First-principles data

According to TASK, a (110)-oriented Ba2PN3 surface (Cmcm) (5.5 Å thick film) has a surface ionization energy of 2.03 eV.
At the HSE06 level, the H(i)-Pd(Si) associate in diamond cubic Si (Fd-3m) (remark: shallow levels aren't counted) shows a highest stable charge of 1 e and a lowest stable charge of -1 e.
According to r²SCAN, Zn3PdSr3 (C2/m) has an electrons per atom (filled shells, Pd 4d) of 9.7, a band centre from the Fermi level (filled shells, Pd 4d) of -3.00 eV, an electrons per atom (filled shells, Zn 3d) of 10 and a band centre from the Fermi level (filled shells, Zn 3d) of -7.34 eV.
At the r²SCAN level, VK2PN4 (I-4) shows an electron mass (in the ab plane) of 2.7 m_e and an electron mass (along c) of 2.5 m_e.
At the r²SCAN+U level, FeSrO3 (P21/m) shows a net magnetic moment of 0.00 μB per atom. When FeSrO3 (Pm-3m) is measured, the saturation moment per atom is 0.7 μB (in a saturating field, 4 K, pulsed-field magnetization along [111]).
At the r²SCAN level, Al3C (P21/m) shows a volume of 13.8 Å³ per atom.
At the r²SCAN level, ZnMoNb2 (P4/mmm) shows a volume of 16.4 Å³ per atom.
At the HSE06 level, AlB4N5 (Imm2) (at a pressure of 12 GPa) shows a calculated band gap of 4.68 eV.
According to r²SCAN+U, PbV2O10P2 (P21/c) has an elastic constant (C44) of 45.8 GPa, an elastic constant (C55) of 24.0 GPa, an elastic constant (C66) of 34.0 GPa, an elastic constant (C15) of 6.1 GPa, an elastic constant (C25) of 2.3 GPa and an elastic constant (C35) of -1.8 GPa.
At the r²SCAN+SOC level, electrons in Sr2MgSbAs (Cmc21) shows a highest power factor over relaxation time (300 K) of 6.0 ×10¹⁰ W/(m K² s), a highest power factor over relaxation time (600 K) of 17 ×10¹⁰ W/(m K² s) and a highest power factor over relaxation time (900 K) of 31 ×10¹⁰ W/(m K² s).
At the LDA level, MnCo (P-3m1) shows a net magnetic moment of 1.52 μB per atom.
At the r²SCAN level, Pb2SO4F2 (C2/c) shows an electron Frohlich coupling of 4.54, an electron polaron binding of 185 meV, an electron polaron mass of 2.7 m_e, a hole Frohlich coupling of 6.44 and a mean longitudinal polar phonon of 38 meV.
According to r²SCAN, Hf2Mn (Fd-3m) has a log moment slope with log volume of 1.55 and a hydrostatic bulk modulus of 98.3 GPa.
According to r²SCAN, ZnSrGe (P63/mmc) has a bulk modulus of 52 GPa.
At the PBE0 level, the V(N)-C(N) associate in wurtzite AlN shows a transition level above valence band (+3/+2) of 0.50 eV, a transition level above valence band (+2/+1) of 1.80 eV, a transition level above valence band (+1/0) of 1.87 eV, a transition level above valence band (0/-1) of 5.06 eV and a transition level above valence band (-1/-2) of 5.57 eV.
At the r²SCAN with HSE06 band edges level, a N(O) center in scheelite-type VLuO4 (I41/a) (at the defect's most favorable μ limit) (remark: further charges may be stable) shows a formation energy with Fermi level in mid gap of 2.98 eV.